First-principles data

According to PET-OMAD-S+D3(BJ) (machine-learned potential), monoclinic C₂H₄N₂Se₂ [P2₁/c] (remark: doubtful: it relaxed to a cell whose proportions differ from the given one's by over 8%) has a V/N of 11.9 Å^3/atom.

According to CHGNet 0.3.0 (machine-learned potential), tetragonal Zr₂Si [I4/mcm] has a V/N of 19.6 Å^3/atom. Measurements on it find a volume of 19.29 Å³/atom (diffraction).

At the PET-MAD-S 1.6+D3(BJ) (machine-learned potential) level, wurtzite ZnSe ([11̄00] axis strained uniaxially by -0.75%) shows a V/N of 22.3 Å^3/atom. Experiment gives unstrained ZnSe (P63mc) a volume of 22.39 Å³/atom (diffraction).

According to r2SCANh, Zn8Ta7O24(PO4) [Cm] has a V/N of 13.1 Å^3/atom.

At the MACE-MPA-0 (machine-learned potential) level, cubic ScRu₂ [Fd3̄m] shows a V/N of 16.6 Å^3/atom.

At the DFT (r2SCAN) level, tetragonal CeTcAsN [P4/nmm] shows a V/N of 17.5 Å^3/atom.

At the DFT (r2SCAN) level, tetragonal ThOs₄B₄ [P4₂/n] shows a V/N of 12.8 Å^3/atom.

According to SCAN+rVV10, monoclinic C₁₀H₁₆N₂O₃Te₄ [C2/c] has a V/N of 12.6 Å^3/atom.

According to DFT (r2SCAN), monoclinic CuMgF₅ [C2/c] has a V/N of 11.6 Å^3/atom.

At the hybrid DFT (HSE06) level, orthorhombic Cu₄SnGeS₂Te₄ [Pmn2₁] (superlattice with a 2 + 2 repeat) shows a V/N of 24.9 Å^3/atom.

According to DFT-PBEsol, monoclinic Zn₃AsBr₃ [Pm] has a V/N of 26.9 Å^3/atom.

According to rVV10, triclinic Ba₆Al₄(B₆O₁₃)(B₆O₁₄)(BO₃)₂ [P1̄] has a V/N of 12.7 Å^3/atom. Measurements on it find a volume of 12.44 Å³/atom (290 K, diffraction).

At the DFT (r2SCAN) level, triclinic KLiBi₂F₈ [P1̄] shows a V/N of 15.3 Å^3/atom.

At the MACE-MPA-0 (machine-learned potential) level, MnB2 [P6/mmm] (-1.2% uniaxial strain along [0001]) shows a V/N of 7.1 Å^3/atom. Experiment gives unstrained MnB2 (P6/mmm) a volume of 7.93 Å³/atom (diffraction).

According to r2SCAN+rVV10, hexagonal TiNb₄S₈ [P6₃/mmc] has a V/N of 18.0 Å^3/atom.

At the r2SCAN+rVV10 level, triclinic C₁₂H₁₂BiI₃N₂ [P1̄] shows a V/N of 14.4 Å^3/atom.